Calculated properties

formula, symmetry, case, functional, result, experimental value
Sn3WO8, #71, -, PET-OMAD-S (machine-learned potential), mean linear thermal expansion coefficient at 300 K 13.16 10⁻⁶/K; mean Grüneisen parameter at 300 K 2.033; heat capacity at constant pressure at 300 K 247.2 J/(mol K); entropy at 298.15 K 252.2 J/(mol K), -
Zn2SeO, #115, -, PET-OMAD-S (machine-learned potential), mean linear thermal expansion coefficient at 300 K 4.266 10⁻⁶/K; mean Grüneisen parameter at 300 K 0.500; heat capacity at constant pressure at 300 K 89.96 J/(mol K); entropy at 298.15 K 123.28 J/(mol K), -
galena (PbS), #225, -, PBEsol, mean linear thermal expansion coefficient at 300 K 18.47 10⁻⁶/K; mean Grüneisen parameter at 300 K 2.136; heat capacity at constant pressure at 300 K 50.00 J/(mol K); entropy at 298.15 K 88.54 J/(mol K), "linear thermal expansion coefficient 19 10⁻⁶/K (cubic, single crystal), Grüneisen parameter 1.94 (galena), heat capacity 47.8 J/(mol K) (NaCl type, 300 K), standard entropy 91.2 J/(mol K) (298.15 K, evaluated compilation)"
ZrZn, Pm-3m, -, PET-OMAD-S (machine-learned potential), mean linear thermal expansion coefficient at 300 K 9.983 10⁻⁶/K; mean Grüneisen parameter at 300 K 1.495; heat capacity at constant pressure at 300 K 48.34 J/(mol K); entropy at 298.15 K 72.76 J/(mol K), -
RuSiO4, I41md, -, PET-OMAD-S (machine-learned potential), mean linear thermal expansion coefficient at 300 K 4.240 10⁻⁶/K; mean Grüneisen parameter at 300 K 1.159; heat capacity at constant pressure at 300 K 98.82 J/(mol K); entropy at 298.15 K 71.04 J/(mol K), -
B2 MgAu, #221, -, PBEsol, mean linear thermal expansion coefficient at 300 K 19.03 10⁻⁶/K; mean Grüneisen parameter at 300 K 2.334; heat capacity at constant pressure at 300 K 49.46 J/(mol K); entropy at 298.15 K 80.34 J/(mol K), "heat capacity 49.8 J/(mol K) (290 to 373 K, mean over 17-100 C)"
Al, -, -, PBEsol, mean linear thermal expansion coefficient at 300 K 19.64 10⁻⁶/K; mean Grüneisen parameter at 300 K 2.054; heat capacity at constant pressure at 300 K 23.86 J/(mol K); entropy at 298.15 K 26.89 J/(mol K), "linear thermal expansion coefficient 23.9 10⁻⁶/K (face-centered cubic), Grüneisen parameter 2.17 (293 K, from expansion), heat capacity 24.3 J/(mol K) (300 K), standard entropy 28.3 J/(mol K) (fcc, 298 K)"
L12 AlCu3, #221, -, PBEsol, mean linear thermal expansion coefficient at 300 K 14.56 10⁻⁶/K; mean Grüneisen parameter at 300 K 2.029; heat capacity at constant pressure at 300 K 95.96 J/(mol K); entropy at 298.15 K 121.96 J/(mol K), "AlCu3 (phase not stated): heat capacity 97.24 J/(mol K) (290 to 373 K, mean over 17-100 C)"
B2 CuY, -, -, PBEsol, mean linear thermal expansion coefficient at 300 K 12.04 10⁻⁶/K; mean Grüneisen parameter at 300 K 1.411; heat capacity at constant pressure at 300 K 50.22 J/(mol K); entropy at 298.15 K 85.70 J/(mol K), -
rock-salt PbTe, Fm-3m, -, PBEsol, mean linear thermal expansion coefficient at 300 K 18.16 10⁻⁶/K; mean Grüneisen parameter at 300 K 1.998; heat capacity at constant pressure at 300 K 50.98 J/(mol K); entropy at 298.15 K 108.54 J/(mol K), "linear thermal expansion coefficient 20 10⁻⁶/K (rock-salt, 300 K), Grüneisen parameter 2.03 (rocksalt, temperature-independent value, diffraction), heat capacity 50.5 J/(mol K) (298 K), standard entropy 110 J/(mol K) (298 K)"
Nb3Sb, #223, -, PBEsol, mean linear thermal expansion coefficient at 300 K 6.889 10⁻⁶/K; mean Grüneisen parameter at 300 K 1.763; heat capacity at constant pressure at 300 K 96.52 J/(mol K); entropy at 298.15 K 126.36 J/(mol K), "Nb0.75Sb0.25 (alloy, Pm-3n): heat capacity 24.45 J/(mol K) (300 K, heat-pulse calorimetry)"
MgZnO2, #8, -, PBEsol, mean linear thermal expansion coefficient at 300 K 4.141 10⁻⁶/K; mean Grüneisen parameter at 300 K 0.611; heat capacity at constant pressure at 300 K 76.96 J/(mol K); entropy at 298.15 K 75.60 J/(mol K), -
Nb4Fe3RuSb4, #215, -, PBEsol, mean linear thermal expansion coefficient at 300 K 6.400 10⁻⁶/K; mean Grüneisen parameter at 300 K 1.628; heat capacity at constant pressure at 300 K 278.0 J/(mol K); entropy at 298.15 K 342.0 J/(mol K); birefringence (extraordinary less ordinary index) 0.000, -
ZnTe, -, -, PBEsol, mean linear thermal expansion coefficient at 300 K 7.912 10⁻⁶/K; mean Grüneisen parameter at 300 K 0.854; heat capacity at constant pressure at 300 K 48.32 J/(mol K); entropy at 298.15 K 81.50 J/(mol K), "linear thermal expansion coefficient 8.19 10⁻⁶/K (sphalerite, 300 K), Grüneisen parameter 0.07 (zincblende, low-temperature limit, from thermal expansion), heat capacity 49.7 J/(mol K) (zincblende, 298 K), standard entropy 77.8 J/(mol K) (zincblende, 298 K)"
zinc-blende BeSe, #216, under 4 GPa pressure, LDA, mean linear thermal expansion coefficient at 300 K 5.159 10⁻⁶/K; mean Grüneisen parameter at 300 K 0.768; heat capacity at constant pressure at 300 K 38.16 J/(mol K); entropy at 298.15 K 41.24 J/(mol K), -
ZnCdTe2, P-4m2, -, PET-OMAD-S (machine-learned potential), mean linear thermal expansion coefficient at 300 K 7.780 10⁻⁶/K; mean Grüneisen parameter at 300 K 0.777; heat capacity at constant pressure at 300 K 97.32 J/(mol K); entropy at 298.15 K 175.36 J/(mol K), -
Nb, -, -, PBEsol, mean linear thermal expansion coefficient at 300 K 7.152 10⁻⁶/K; mean Grüneisen parameter at 300 K 1.665; heat capacity at constant pressure at 300 K 25.06 J/(mol K); entropy at 298.15 K 35.57 J/(mol K), "linear thermal expansion coefficient 7.3 10⁻⁶/K (bcc, 298 K), Grüneisen parameter 1.7, heat capacity 24.7 J/(mol K) (single crystal, 298 K), standard entropy 36.27 J/(mol K) (298 K)"
rock-salt RbI, #225, -, PET-OMAD-S (machine-learned potential), mean linear thermal expansion coefficient at 300 K 43.62 10⁻⁶/K; mean Grüneisen parameter at 300 K 1.663; heat capacity at constant pressure at 300 K 52.82 J/(mol K); entropy at 298.15 K 120.52 J/(mol K), "linear thermal expansion coefficient 39.2 10⁻⁶/K (283 K), Grüneisen parameter 1.51 (NaCl structure, 298 K, thermal expansion data), heat capacity 12.5 cal/(mol K) (298 K), standard entropy 118 J/(mol K) (cubic, 298 K)"
B2 CsI, -, -, PET-OMAD-S (machine-learned potential), mean linear thermal expansion coefficient at 300 K 44.20 10⁻⁶/K; mean Grüneisen parameter at 300 K 1.779; heat capacity at constant pressure at 300 K 53.14 J/(mol K); entropy at 298.15 K 123.00 J/(mol K), "linear thermal expansion coefficient 49 10⁻⁶/K (293 K), Grüneisen parameter 2.01, heat capacity 51.9 J/(mol K) (298 K), standard entropy 123.1 J/(mol K) (298.15 K, evaluated compilation)"
CaPbS2, P4/mmm, -, PBE, mean linear thermal expansion coefficient at 300 K 17.34 10⁻⁶/K; mean Grüneisen parameter at 300 K 1.848; heat capacity at constant pressure at 300 K 98.08 J/(mol K); entropy at 298.15 K 150.52 J/(mol K), -
Sn3PbTe4, Pm-3m, -, PET-OMAD-S (machine-learned potential), mean linear thermal expansion coefficient at 300 K 21.75 10⁻⁶/K; mean Grüneisen parameter at 300 K 2.118; heat capacity at constant pressure at 300 K 205.28 J/(mol K); entropy at 298.15 K 414.80 J/(mol K), -
B1 LiH, -, under 10 GPa pressure, PBEsol, mean linear thermal expansion coefficient at 300 K 12.49 10⁻⁶/K; mean Grüneisen parameter at 300 K 0.915; heat capacity at constant pressure at 300 K 22.42 J/(mol K); entropy at 298.15 K 13.384 J/(mol K), "LiH (Fm-3m) at ambient pressure: linear thermal expansion coefficient 42.6 10⁻⁶/K (298 to 373 K), heat capacity 27.87 J/(mol K) (298 K); LiH (cubic, Fm-3m) at ambient pressure: standard entropy 20 J/(mol K)"
In4SbP3, #215, -, PBEsol, mean linear thermal expansion coefficient at 300 K 4.883 10⁻⁶/K; mean Grüneisen parameter at 300 K 0.616; heat capacity at constant pressure at 300 K 185.44 J/(mol K); entropy at 298.15 K 284.48 J/(mol K), -
stishovite (SiO2), -, -, PET-OMAD-S (machine-learned potential), mean linear thermal expansion coefficient at 300 K 4.575 10⁻⁶/K; mean Grüneisen parameter at 300 K 1.263; heat capacity at constant pressure at 300 K 42.84 J/(mol K); entropy at 298.15 K 25.308 J/(mol K), "linear thermal expansion coefficient 7.8 10⁻⁶/K (stishovite, along a, 300 K), Grüneisen parameter 1.273 (stishovite, single crystal, 298 K, Hill average from single-crystal constants, Brillouin scattering), heat capacity 42.2 J/(mol K) (stishovite, 298 K, assessed from experimental data), standard entropy 24 J/(mol K) (polycrystal, 298.15 K, thermal relaxation calorimetry)"